DFT results

crystal & symmetry & case & theory & remark & result & experimental value \\
\hline
CdTe & - & biaxially strained by +3% in the (001) plane & PET-OMAD-S (machine-learned potential) & without LO-TO splitting & ω$_{max}$(Γ) 140 1/cm & unstrained CdTe (F-43m): highest zone-centre phonon = 141 cm⁻¹ (Raman scattering) \\
PtI$_4$ & C2/c & - & HSE & - & calculated band gap E$_g$ 0.90 eV & - \\